Computed values

| Compound | Space group | System | Theory | Cell volume per atom [A^3/atom] | observed |
|---|---|---|---|---|---|
| rocksalt HfN | Fm-3m | (110) plane strained biaxially by +1.2% | PBE | 11.8 | unstrained HfN (Fm-3m): volume = 11.53 Å³/atom (diffraction) |
| Eu2NiBeSi2 | P-6m2 | - | r2SCAN | 19.8 | - |
| ordered Ge0.75Si0.25 | Imm2 | - | SevenNet-0 (machine-learned potential) | 22.8 | - |
| YFeB | P4/nmm | - | r2SCAN+rVV10 | 15.7 | - |
| fluorite-type CoSi2 | - | uniaxial strain ∥ [111]: +0.5% | PBEsol | 12.5 | unstrained CoSi2 (Fm-3m): volume = 12.87 Å³/atom (diffraction) |
| CeZr2O6 | Pca21 | - | r2SCAN | 12.2 | - |
| NaIn2Pb | P4/mmm | - | PBE | 27.7 | - |
| Ta4CoGe | I422 | - | r2SCAN | 16.1 | - |
| Gd3Ni3IrGa2 | C2/m | - | r2SCAN | 17.0 | - |
| CaTe3 | P4/mmm | - | PBEsol | 31.6 | - |
| half-Heusler TaRhSn | - | - | r2SCAN+rVV10 | 19.3 | - |
| InGaAl2N4 | I-4 | - | PBEsol | 11.8 | - |
| TaWC2 | R3m | - | r2SCAN | 10.7 | - |
| Zr5OsC3 | P4/mmm | - | r2SCAN | 15.4 | - |
| Mn2Se2O7 | C2 | - | r2SCAN+U+rVV10 | 13.3 | - |
| Ni2Si | I4/mmm | - | PBEsol | 12.1 | Ni2Si (P63/mmc): volume = 10.51 Å³/atom (diffraction) |
| MgCu3S2Se2 | P3m1 | - | PET-OMAD-S (machine-learned potential) | 19.6 | - |
| cubic Na3SbSe4 | - | (001) plane strained biaxially by +0.5% | rSCAN | 26.3 | unstrained Na3SbSe4 (I-43m): volume = 26.38 Å³/atom (diffraction) |
| ordered Ba0.25Ca0.75S | Pm-3m | - | PBE | 26.3 | - |
| galena (PbS) | Fm-3m | - | PBEsol | 25.7 | volume = 26.15 Å³/atom (diffraction) |
| SrAu2Al2 | I4/mmm | - | r2SCAN | 21.5 | - |
| NaZn4Sb3 | R-3m | - | r2SCAN+rVV10 | 24.1 | NaZn4Sb3 (P63/mmc): volume = 24.94 Å³/atom (295 K, diffraction) |
| AlN | - | pressure: 15 GPa | PBEsol | 9.8 | AlN (P63mc) at ambient pressure: volume = 10.43 Å³/atom (diffraction) |
| cotunnite-type PbBr2 | - | - | r2SCAN+rVV10 | 30.3 | volume = 30.34 Å³/atom (diffraction) |